compound	symmetry	case	method	remark	result	lab value
In₃Sc₂Y	#123	-	DFT (r2SCAN)	-	electrons per atom (filled shells, In 5p) 2.3; band centre from the Fermi level (filled shells, In 5p) -2.63 eV	-
ordered Ba₀.₅Sr₀.₅Ga₂O₄	#44	-	DFT (r2SCAN)	signs depend on the cell's orientation	ions' part of the Pockels coefficient (r42) -0.78 pm/V; ions' part of the Pockels coefficient (r13) -0.94 pm/V; ions' part of the Pockels coefficient (r33) 0.42 pm/V; ions' part of the Pockels coefficient (r51) -0.84 pm/V; ions' part of the Pockels coefficient (r23) -0.37 pm/V	-
ordered Li₄Ba₁.₅Sr₁.₅Si₂N₆	#3	-	r²SCAN+rVV10	-	magnetic moment 0.00 μB per atom	-
ZnTiMg	#129	-	DFT (r2SCAN)	-	log moment slope with log volume 3.70; hydrostatic bulk modulus 63.3 GPa	-
La2Pd3Zn2	C2/m	-	DFT (r2SCAN)	-	nearest neighbours (Pd–Zn) 2.59 Å; nearest neighbours (La–Pd) 3.04 Å	-
UGaTlBr₆	#163	-	r²SCAN+U shifted to the HSE06 gap	-	calculated onset above band gap 0.41 eV; onset of direct absorption at 10 per μm 4.58 eV; direct absorption at 589 nm 0.00 per μm; efficiency of an ideal solar cell 0.5 μm thick by direct absorption 8.0 %	-
Al₂SiTe	#122	+2.25% shear strain between [001] and [100]	DFT (PBEsol)	without LO-TO splitting	highest zone-center phonon 464 cm⁻¹	-
amorphous Ta53Ti28Nb11Si8 oxide	-	-	r²SCAN+rVV10	a learned potential made the glass	density 6.028 g/cm³; Young's modulus 92.676 GPa; mean coordination of the cations 5.472; mean bond length 1.932 Å; formation energy -3.059 eV/atom	-
InTa₃	#223	Mg_{In} center, 1 in 8	rev-vdW-DF2	doubtful: it includes the strain energy of another functional's geometry	substitution energy 0.86 eV	-
VK₂RbF₅	#71	-	r²SCAN+U	-	volume 17.3 Å³ per atom	-
zirconium triselenide	#11	(001) surface, terminated by 2 Se, with Zr beneath	r²SCAN+rVV10	-	outer atoms move out from slab middle (Se) 0.01 Å	-
N₂H₆B₂F₈	#2	-	r²SCAN+rVV10	-	quadrupole coupling size (N) 4.11 MHz; highest NQR line (N) 3.13 MHz	-
CdCu₂SiSe₄	#7	-	r²SCAN+rVV10	-	density 5.46 g/cm³; energy above competing phases 11 meV/atom; cohesive energy 3.59 eV/atom	-
SnAcKS₄	#11	-	r²SCAN+rVV10 shifted to the HSE06 gap	-	refractive index at 589 nm (at 29° from c) 2.22; refractive index at 589 nm (along b) 2.27; refractive index at 589 nm (at 12° from a) 2.32	-
ordered CaMgSn₀.₇₅Ge₀.₂₅	#107	-	DFT (LDA)	-	energy of mixing from CaMgSn and CaMgGe in the P4/nmm structure 8.706 meV/atom	-
GaMn₂	#139	-	DFT (r2SCAN)	-	mean Bader basin volume (Mn) 13.5 Å³; mean Bader basin volume (Ga) 16.5 Å³	-
HfNb2Ru5B2	Cmmm	-	DFT (r2SCAN)	-	field gradient Vzz (Hf) -4.86 ×10²¹ V/m²; field gradient's asymmetry (Hf) 0.05; quadrupole coupling size (Hf) 396 MHz; highest NQR line (Hf) 84.8 MHz	-
ordered Mg₀.₂₅Zn₀.₇₅Se₀.₅Te₀.₅	#156	-3.6% biaxial strain in the (0001) plane	hybrid DFT (HSE06)	-	lowest optical phonon at the zone centre (negative if imaginary) 29.32 cm⁻¹	-
MnMoP	#62	-	DFT (r2SCAN)	-	plasma frequency 2.55 eV; rms Fermi velocity 2.72 ×10⁵ m/s; resistivity times mean free path 22.4 ×10⁻¹⁶ Ω m²; lowest plasma frequency 1.97 eV; highest plasma frequency 2.83 eV; resistivity times mean free path along best axis 19.0 ×10⁻¹⁶ Ω m²	-
L21 Co₂MnGe	-	+1.5% biaxial strain in the (001) plane	DFT (LDA)	-	density of states within about 0.2 eV of the Fermi level 0.370 states/eV per atom; mean Fermi velocity 4.453 10⁵ m/s; spin polarisation near the Fermi level 65.82 %; largest spin moment on one atom 2.926 μB; magnetocrystalline anisotropy (positive for an easy axis) -0.017 meV/atom; magnetocrystalline anisotropy per volume (positive for an easy axis) -0.243 MJ/m³	unstrained Co2MnGe (Fm-3m): ordered moment = 3.25 μB (for Mn, XMCD)
ordered BaMg₀.₅Zn₁.₅In₂	#115	-	DFT (r2SCAN)	-	wavelength (dip in reflectance) 700 nm; reflectance (dip in reflectance) 52 %	-
IrHoGe₂	#71	-	DFT (r2SCAN)	-	states at Fermi level with spin-orbit coupling 0.28 per eV per atom	-
InMnPd₂	#123	-	DFT (r2SCAN)	-	permittivity at 633 nm (ε1) -2.0; permittivity at 633 nm (ε2) 10	-
FeSn₂C₆N₆	#147	electrons	r²SCAN + SOC	-	Seebeck coefficient at 900 K (doping 1e+18 per cm³) -816 μV/K; Seebeck coefficient at 900 K (doping 1e+19 per cm³) -618 μV/K; Seebeck coefficient at 900 K (doping 1e+20 per cm³) -420 μV/K; Seebeck coefficient at 900 K (doping 1e+21 per cm³) -224 μV/K	-